DFT results

RhPtTe2 [R3m] | r2SCAN+rVV10 | energy of formation -0.27 eV/atom
Cd2Mg2S3Se [Pmm2] | DFT-PBEsol | mean electron mass 0.18 m_e
PtLaGe [I4_1md] | DFT-r2SCAN | shear modulus 32.9 GPa | Young's modulus 89.7 GPa | Poisson ratio 0.36 | density 9.76 g/cm³ | hydrostatic bulk modulus 107 GPa | universal anisotropy index 0.16; vs experiment: bulk modulus = 144 GPa (tetragonal, non-centrosymmetric ordered alpha-ThSi2 type, 300 K, high-pressure synchrotron powder XRD)
Zn2SiS4 [I-42m] | DFT-r2SCAN | mean Bader charge (Zn) 0.98 e | mean Bader charge (Si) 2.70 e | mean Bader charge (S) -1.16 e
trigonal MgAl2C2(0001) on a rhombohedral Sb2Te3(0001) substrate | r2SCAN+rVV10 | work of separation 0.468 J/m² | shortest distance across 2.90 Å
Ni5PtAl6 [Cmmm] | DFT-r2SCAN | bulk modulus 181 GPa
Sn2Ni2NbY [R3m], neutral tin interstitial, 24-atom cell, from the pure elements | LAK (remark: doubtful: it includes the strain energy of another functional's geometry) | defect formation energy 3.71 eV
PdNi2AgSn2 [Cmmm] | DFT-HSE06 | volume 17.9 Å³/atom
magnetoplumbite-type strontium hexagallate | DFT-r2SCAN | electrons per atom (filled shells, Ga 4s) 0.5 | band centre from the valence band top (filled shells, Ga 4s) -5.87 eV | electrons per atom (filled shells, Ga 4p) 0.7 | band centre from the valence band top (filled shells, Ga 4p) -3.73 eV | electrons per atom (filled shells, O 2p) 5.0 | band centre from the valence band top (filled shells, O 2p) -2.59 eV
AuRu3Sc [Pbcm] | DFT-r2SCAN | energy of formation -0.31 eV/atom
Ni15Mn2La2 [R-3m] | DFT-r2SCAN | theoretical band gap 0.00 eV
Sn2Eu5As6 [Pbam] | r2SCAN+rVV10 | absorption of a small sphere in water (400 to 700 nm) 8.8 μm²/μm³ | absorption of a small sphere in water (700 to 1350 nm) 5.3 μm²/μm³